KSbF6 [R-3, rhombohedral]
functional: N12
lowest optical phonon at the zone centre (negative if imaginary): 38.17 cm⁻¹
mean electronic relative permittivity: 1.917
long-wavelength refractive index (mean over directions): 1.384
birefringence (extraordinary less ordinary index): 0.010

SrCd2F6 [P-31m, trigonal]
functional: PBEsol
elastic constant C33: 56.42 GPa
elastic constant C44: 30.84 GPa
highest zone-centre vibration of the computed cell: 403.7 cm⁻¹
Poisson's ratio (Hill average): 0.357
longitudinal speed of sound in a polycrystal: 4.241 km/s
transverse speed of sound in a polycrystal: 1.998 km/s

In2SiTe6 [C2/c, monoclinic]
functional: r2SCAN
density: 4.75 g/cm³
energy above competing phases: 96 meV/atom
cohesive energy: 2.77 eV/atom

wurtzite MgTe, F replacing Te (FTe)
functional: r²SCAN+rVV10 with HSE06 band edges
remark: further charges may be stable
transition level above valence band (+1/-1): 2.47 eV
transition level below conduction band (+1/-1): 0.90 eV

Ca4FeSn8 [Pmm2]
functional: r2SCAN
largest spin moment within a sphere: 2.52 μB

ReCO4N3H6 [P-1, triclinic]
functional: r²SCAN+rVV10
hole mass (at 22° from [110]): 3.8 m_e
hole mass (at 18° from the normal to the bc plane): 5.8 m_e
hole mass (at 9° from c): 11 m_e

BaIrO2 [Cmcm, orthorhombic]
functional: r2SCAN
magnetic moment: 0.00 μB per atom

boron nitride (0001) [P63/mmc]/BaMg2Sb2(0001) [P-3m1] stack
functional: r²SCAN+rVV10
work of separation: 0.388 J/m²
shortest distance across: 2.62 Å
interface dipole: -1.19 eV

MgPdAuIn [F-43m, cubic]
functional: r2SCAN
reflectance (450 nm): 53 %
reflectance (550 nm): 38 %
reflectance (633 nm): 66 %
reflectance (650 nm): 73 %

Mg3Ag5 [P-4m2, tetragonal]
functional: r2SCAN
magnetic moment: 0.00 μB per atom

Ba3Pt2Ag4 [C2/m]
functional: r2SCAN
colour CIELAB (L*): 71
colour CIELAB (a*): 2
colour CIELAB (b*): 2
colour CIELAB (C*): 2

Ra2ZrSnO6 [Fm-3m, cubic]
functional: r2SCAN
mean Bader charge (Ra): 1.61 e
mean Bader charge (Zr): 2.63 e
mean Bader charge (Sn): 2.53 e
mean Bader charge (O): -1.40 e

rosiaite-type MnSb2O6
functional: r²SCAN+U
volume: 12.2 Å³ per atom
measured: volume 12.16 Å³/atom (298 K, diffraction)

YAgTe2 [Amm2, orthorhombic]
functional: r²SCAN+rVV10
daylight through a 10 nm film: 42 %
width of hyperbolic range: 0.56 eV
mean interband ε2 from 800 to 2500 nm: 3.0

RhPt6Cu [P4/mmm, tetragonal]
functional: r2SCAN
site moments (Rh): 1.05 μB

tetragonal double perovskite Sr2CdWO6 [I4/m, tetragonal]
functional: r2SCAN
energy above hull: 17 meV/atom
cohesive energy: 5.58 eV/atom
density: 6.91 g/cm³
formation energy with spin-orbit coupling: -2.611 eV/atom